Simulation summary

Task: estimate the PBE result for ordered Hf0.5Zr0.5O2(010) surface in P21/c (9.8 Å thick layer).
Answer: surface electron affinity 3.58 eV

Q: What does a learned potential, at 300 K with vibrations, on a structure that the potential relaxed and DFT didn't give for Ti2WGe2 in P4/mbm?
A: The V(300 K) from an ML potential including phonons is 15.52 A^3/atom.

Task: estimate the r2SCAN+U result for tetragonal CoCsF4 in P4/mbm.
Answer: crystal density 4.58 g/cm^3 and energy relative to the most stable decomposition products -34 meV atom⁻¹

Task: estimate the r2SCAN+rVV10 result for tetragonal CdLa2Se4(100) surface in I-42d.
Answer: surface formation energy 0.60 J/m2

Task: estimate the r2SCAN+rVV10 result for rhombohedral Bi2Pb3S9Sn3 in R3m.
Answer: calculated E_g (freestanding monolayer) 0.39 eV

Task: estimate the r2SCAN result for hexagonal BBeHf in P63/mmc.
Answer: heat of formation -0.65 eV atom⁻¹

Q: What does r2SCAN give for hexagonal niobium diboride?
A: The average volume per atom is 9.2 A^3/atom.

Task: estimate the r2SCAN+rVV10 result for K2Pd3Se4 in Fddd (no spin).
Answer: heat of formation -0.79 eV atom⁻¹

Q: What does r2SCAN+U+rVV10 give for tetragonal Cl4MoRb2 in P4/mmm?
A: The heat of formation is -1.75 eV atom⁻¹.

Task: estimate the PBEsol result for Pt2Si in I4/mmm (at 4 GPa).
Answer: in-plane ρλ product 17.28 10⁻¹⁶ Ω m² and c-axis resistivity–mean free path product 6.122 10⁻¹⁶ Ω m²

As measured, KAlF4 (P4/mbm) has a volume of 13.05 Å³/atom (diffraction).
Task: estimate the PBEsol result for tetragonal potassium aluminium tetrafluoride in P4/mbm.
Answer: average volume per atom 13.2 A^3/atom

In the lab, Zr (P63/mmc) at ambient pressure shows a volume of 23.28 Å³/atom (diffraction).
Q: What does PBE give for α-zirconium in P63/mmc (at 4.5 GPa)?
A: The average volume per atom is 22.3 A^3/atom.

As measured, unstrained ZnSe (F-43m) has a volume of 22.76 Å³/atom (diffraction).
Q: What does PBEsol give for zincblende zinc monoselenide in F-43m (+1.5% (001) biaxial strain)?
A: The average volume per atom is 22.7 A^3/atom.

Q: What does r2SCAN give for orthorhombic La4N2S3 in Pnnm?
A: The heat of formation is -2.21 eV atom⁻¹.

Q: What does HSE06 give for trigonal Cu2GeS4Sr in P3221?
A: The heat of formation is -0.94 eV atom⁻¹.

Task: estimate the r2SCAN result for hexagonal BNbRu in P-62m (remark: the magnetic order is undecided).
Answer: largest local moment 0.09 μ_B, net magnetization 0.04 T, spin polarization ratio at the Fermi energy (absolute value) 10 % and energy gain of the FM state over the most stable alternative spin configuration 1.7 meV per magnetic atom